Simulation summary

compound; symmetry; system; method; remark; result; observed
wurtzite InAs; -; -; r2SCAN meta-GGA; doubtful: the gap is so narrow that the bands may be crossed or inverted; theoretical E_g (direct) 0.131 eV; InAs (wurtzite, P63mc): band gap 0.48 eV (nanostructure, 10 K, polarized photocurrent spectroscopy)
La2CrO6; C2/c; (001) surface, 4.0 Å film; optB88-vdW; -; theoretical E_g (direct) 2.890 eV; bulk La2CrO6 (C2/c): band gap 2.39 eV (powder, diffuse reflectance absorption edge)
Zn2Sn2S3Se; Cm; -; HSE06 hybrid DFT; -; theoretical E_g (direct) 2.002 eV; -
Ba8Sn3GeP8; P1; ε_biax = -0.8% in the (001) plane; HSE06 hybrid DFT; -; theoretical E_g (direct) 0.898 eV; -
KI2; C2/m; -; HSE06 hybrid DFT; -; theoretical E_g (direct) 2.892 eV; -
RbCl2F; P4/mmm; -; B3LYP; -; "theoretical E_g (direct) 4.245 eV; polycrystalline shear modulus in the Voigt-Reuss-Hill approximation 4.49 GPa; VRH Young's modulus 12.31 GPa; elastic modulus C11 27.58 GPa; elastic modulus C12 9.27 GPa; elastic modulus C13 5.75 GPa"; -
MnAlSn; Pnma; -0.8% biaxial strain in the (001) plane; HSE06 hybrid DFT; -; "theoretical E_g (direct) 1.924 eV; energy relative to the unstrained structure 1.127 meV atom⁻¹; mean in-plane stress (negative in compression) -1.542 GPa"; -
CdMg4S4Se; R3m; -; r2SCAN meta-GGA; -; theoretical E_g (direct) 2.244 eV; -
AgAlSe2; P-4m2; ε_biax = +1.5% in the (001) plane; r2SCAN meta-GGA; -; theoretical E_g (direct) 1.225 eV; unstrained AgAlSe2 (chalcopyrite, I-42d): band gap 2.55 eV
S; P3221; -; PBEsol0; -; theoretical E_g (direct) 4.180 eV; -
K3TaSe4; I-42m; -; r2SCAN meta-GGA; -; theoretical E_g (direct) 2.789 eV; -
CdAs2PbO6; R3; on the lattice of CdSb2PbO6; DFT-LDA; -; theoretical E_g (direct) 1.028 eV; -
LiFe2IO6; R3; -; r2SCAN meta-GGA; -; theoretical E_g (direct) 1.651 eV; -
TaSbO5; P4/n; -; r2SCAN meta-GGA; -; theoretical E_g (direct) 3.201 eV; -
ordered Sc0.75Al0.25N; Pm-3m; at 5 gigapascals; PBE0; -; theoretical E_g (direct) 2.083 eV; -
MgCdHg2Se4; I-42m; -; PBE0; -; "theoretical E_g (direct) 1.704 eV; polycrystalline shear modulus in the Voigt-Reuss-Hill approximation 16.46 GPa; VRH Young's modulus 44.52 GPa; elastic modulus C11 63.56 GPa; elastic modulus C12 44.63 GPa; elastic modulus C13 43.93 GPa"; -
Rb2RuO2Cl4; I4/mmm; -; DD-RSH-CAM; -; theoretical E_g (direct) 5.258 eV; -
CdAuF5; P-1; (001) plane strained biaxially by -2.25%, remaining dimensions unchanged; GW (G0W0@HSE06); -; theoretical E_g (direct) 7.097 eV; -
LuC3O6H3; R3m; -; vdW-DF-C09; -; theoretical E_g (direct) 3.666 eV; -
Pb2Mg2SSe3; P4mm; (110) plane strained biaxially by +3%, remaining dimensions unchanged; r2SCAN meta-GGA; -; theoretical E_g (direct) 1.508 eV; -
MgAgVO4; I-4; -; r2SCAN meta-GGA; -; theoretical E_g (direct) 2.492 eV; -
Sr2Hf2ZrO8; C2/m; using the Ba2Hf2ZrO8 cell parameters; GW (G0W0@r²SCAN); -; theoretical E_g (direct) 6.198 eV; -
C3BrN; P21/m; at 4 gigapascals; r²SCAN+D3(BJ); -; theoretical E_g (direct) 3.256 eV; -
t-Se; -; -0.75% [1-100] uniaxial strain; r²SCAN+rVV10; doubtful: it relaxed to a cell whose proportions differ from the given one's by over 8%; theoretical E_g (direct) 1.180 eV; unstrained Se (P3221): smallest direct gap 1.95 eV (at an unstated temperature)